Calculated properties

Calculations on Ti3NbPd2 in P4/mmm with r2SCAN yield a cell volume per atom of 16 Å³/atom. With r2SCAN+rVV10, we obtain for GeSbSe4 in Cm a cell volume per atom of 28 Å³/atom. Calculations on C<sub>4</sub>H<sub>6</sub>NiS<sub>6</sub> in P2<sub>1</sub>/c with r2SCAN+rVV10 yield a cell volume per atom of 14 Å³/atom. Experimentally, it has a volume of 15.35 Å³/atom (297 K, diffraction). Calculations on CrVF6 in R-3 with PBEsol+U yield a cell volume per atom of 12 Å³/atom. With r2SCAN, we obtain for the Sc-Ir-In compound Sc<sub>6</sub>Ir<sub>2</sub>In in Immm a cell volume per atom of 21 Å³/atom. Calculations on titanium molybdenum gallium carbide (Ti<sub>3</sub>MoGa<sub>2</sub>C<sub>2</sub>) in P3m1 with r2SCAN yield a cell volume per atom of 13 Å³/atom. Calculations on the Zr-Ir-Zn compound ZrIr<sub>2</sub>Zn in Fm-3m with HSE06 yield a cell volume per atom of 16 Å³/atom. With SevenNet-0 (machine-learned potential), we obtain for the Ti-W-Pt-Al compound TiWPtAl<sub>3</sub> in Amm2 a cell volume per atom of 15 Å³/atom. With PBEsol, we obtain for the Ta-Nb-Cd-Ag compound Ta<sub>3</sub>Nb<sub>3</sub>Cd<sub>3</sub>Ag in Amm2 a cell volume per atom of 18 Å³/atom. Calculations on barium iron titanium nitride (Ba<sub>3</sub>FeTiN<sub>4</sub>) in C2/c with r2SCAN yield a cell volume per atom of 20 Å³/atom. With PBEsol, we obtain for scandium zirconium carbide (Sc<sub>4</sub>ZrC<sub>4</sub>) in I4/m a cell volume per atom of 14 Å³/atom. With r2SCAN, we obtain for LaYbSe<sub>2</sub>S in Cmc2<sub>1</sub> (uniaxial strain ε = +2.25% along [010]) a cell volume per atom of 26 Å³/atom. Calculations on ZrSiO4 in I41/amd (+2% biaxial strain in the (110) plane) with r2SCAN-L yield a cell volume per atom of 11 Å³/atom. Experiment gives unstrained ZrSiO4 (I41/amd) a volume of 10.94 Å³/atom (diffraction). With PET-OMat-S (machine-learned potential), we obtain for the Ti-Ru-Rh compound Ti<sub>6</sub>RuRh in I4/mmm a cell volume per atom of 16 Å³/atom. With HSE06, we obtain for the Sr-Al-Sn compound Sr<sub>3</sub>Al<sub>2</sub>Sn<sub>4</sub> in C2/m a cell volume per atom of 30 Å³/atom. With HSE06, we obtain for Zn3In2O6 in P1 a cell volume per atom of 13 Å³/atom. Calculations on Rh2InSi in Cmcm with r2SCAN yield a cell volume per atom of 15 Å³/atom. With r2SCAN+rVV10, we obtain for barium silver copper chloride (BaAgCuCl<sub>5</sub>) in C2/c a cell volume per atom of 26 Å³/atom. Calculations on GeTeS in P21/c with r2SCAN+rVV10 yield a cell volume per atom of 31 Å³/atom. With r2SCAN, we obtain for nickel platinum sulfide (NiPt<sub>3</sub>S<sub>4</sub>) in P4<sub>2</sub>/m a cell volume per atom of 17 Å³/atom. With r2SCAN, we obtain for tetragonal CeCo₂Si₂ in I4/mmm a cell volume per atom of 15 Å³/atom. Experiment gives CeCo2Si2 (I4/mmm) a volume of 15.34 Å³/atom (diffraction). Calculations on the Ni-Ag-Cu-Sn compound Ni<sub>7</sub>AgCuSn<sub>3</sub> in Imm2 with PBEsol yield a cell volume per atom of 13 Å³/atom. Calculations on the Fe-Pt-Pd-Ni compound Fe<sub>3</sub>PtPdNi<sub>7</sub> in Fmmm (Fmmm ordered phase, 80% dissimilar pairs) with r2SCAN yield a cell volume per atom of 12 Å³/atom. Calculations on scandium selenide (Sc<sub>2</sub>Se<sub>3</sub>) in R-3m with PET-OMat-S+D3(BJ) (machine-learned potential) yield a cell volume per atom of 23 Å³/atom.